Simulation summary

r²SCAN gives cubic K3AlF6 in Fm-3m, cubic a field gradient Vzz (Al) of 0.00 ×10²¹ V/m², a field gradient Vzz (F) of 4.78 ×10²¹ V/m² and a field gradient's asymmetry (F) of 0.00.
r2SCAN+rVV10 gives rhombohedral Sr4N2Br in R-3m, rhombohedral a unscreened plasma energy of free electrons of 1.75 eV, a least unscreened plasma energy over polarisations of 0.08 eV, a lowest plasmon of 0.94 eV, an interband onset of 1.72 eV, a width of clear window above plasmon of 0.79 eV and a sunlight absorbed by an opaque piece of 79 %.
PET-OMAD-S (machine-learned potential) gives hexagonal NbS in P-6m2, hexagonal a formation energy of -1.1 eV/atom.
r2SCAN+rVV10 gives monoclinic SrAl2Cl8 in P2/c, monoclinic a gap slope with pressure of -26.5 meV/GPa, a theoretical gap slope with log volume of 0.35 eV, a theoretical least direct gap slope with log volume of 0.35 eV and a hydrostatic bulk modulus of 13.2 GPa.
r2SCAN+rVV10 gives the Sb(Te) defect (site 1 of 3) in trigonal NbW3S5Te3 in P3m1, trigonal (1 of 12 replaced) a density of states within about 0.4 eV of the Fermi level of 0.371 states/eV per atom.
HSE06 gives the neutral V(F) defect in rhombohedral CoIrF6 in R-3, rhombohedral (32-atom host supercell) a net spin moment of the cell of 15 μB and a largest spin moment on one atom of 2.734 μB.
GW (G0W0 from r2SCAN) gives orthorhombic Cu2CdSnS2Se2 in Fmm2, orthorhombic a theoretical band gap of 0.4 eV.
BEEF-vdW gives Ca2Pd4SiGeAs2 in Amm2 a formation energy of -0.7 eV/atom.
r²SCAN gives tetragonal Sr3Ga2O6 in I4/mmm, tetragonal (at 600 kelvin) a median free path (heat carriers) of 7.0 nm, a median speed (heat carriers) of 3.3 km/s and a median lifetime (heat carriers) of 2.2 ps.
r²SCAN predicts that the neutral V(Au) defect in tetragonal BaAuSn3 in I4mm, tetragonal (Au-rich conditions) has a unrelaxed formation energy of 1.31 eV.
PBE0 predicts that rhombohedral ordered In0.5Ga0.5S in R3m, rhombohedral (biaxially strained by -1% in the (0001) plane) has a theoretical smallest direct gap of 2.854 eV.
r²SCAN gives neutral interstitial vanadium in monoclinic ScVP2O8 in C2/m, monoclinic (36-atom host supercell) a net spin moment of the cell of 11 μB and a largest spin moment on one atom of 2.310 μB.
r²SCAN predicts that cubic RhPS in P213, cubic has an electron Frohlich coupling of 0.208, an electron polaron binding of 9.9 meV, an electron polaron mass of 1.4 m_e, a hole Frohlich coupling of 0.106, a hole polaron binding of 5.0 meV and a hole polaron mass of 0.43 m_e.
r²SCAN predicts that trigonal CaY in P3m1, trigonal has a volume of 38 Å³/atom.
r²SCAN predicts that hexagonal La5Ir19P12 in P-62m, hexagonal has a theoretical band gap of 0.0 eV.
r²SCAN gives trigonal LiCdRuF6 in P-31c, trigonal a volume of 12 Å³/atom.
r²SCAN predicts that tetragonal La2Ni3AlGe4 in P-4m2, tetragonal has a nearest neighbours (Ni–Ge) of 2.41 Å, a nearest neighbours (Al–Ge) of 2.55 Å and a nearest neighbours (La–Ge) of 3.18 Å.
r²SCAN gives orthorhombic WRu6Al5(010) in Cmmm, orthorhombic (6.3 Å thick film) a mean distance to the nearest neighbour of 2.562 Å, a distance between the film's outermost nuclei of 4.263 Å and a shortest distance between two atoms of 2.547 Å.
HSE06 gives tetragonal Mn2B in I4/mcm, tetragonal (pressurized to 8 GPa) a volume of 8 Å³/atom. Measurements on Mn2B (I4/mcm) at ambient pressure find a volume of 9.29 Å³/atom (diffraction).
r²SCAN gives tetragonal Pd12GaSb3 in P4/mmm, tetragonal an electrons per atom (filled shells, Sb 5s) of 1.6, a band centre from the Fermi level (filled shells, Sb 5s) of -10.14 eV, an electrons per atom (filled shells, Sb 5p) of 3.0 and a band centre from the Fermi level (filled shells, Sb 5p) of -5.14 eV.
r²SCAN predicts that trigonal ScMgPd2Al2 in P-3m1, trigonal has a states at the Fermi level of 0.47 per eV per atom.
r2SCAN with HSE06 band edges gives the Al(Zr) defect in rhombohedral RbZr2(PO4)3 in R-3c, rhombohedral (under the most favorable growth conditions for the defect) (remark: further charges may be stable) a formation energy with Fermi level at valence band top (charge 0) of 1.88 eV and a formation energy with Fermi level at valence band top (charge -1) of 3.61 eV.
MGGAC predicts that FeCo3Al2 in P4/mmm (-0.5% uniaxial strain along [001]) has a magnetic moment of 0.9 μB/atom.
HSE06 predicts that rhombohedral Ca3PbCl8 in R-3m, rhombohedral has a theoretical least direct gap of 5.52 eV, a theoretical band gap with spin-orbit coupling of 4.46 eV and a theoretical least direct gap with spin-orbit coupling of 4.76 eV.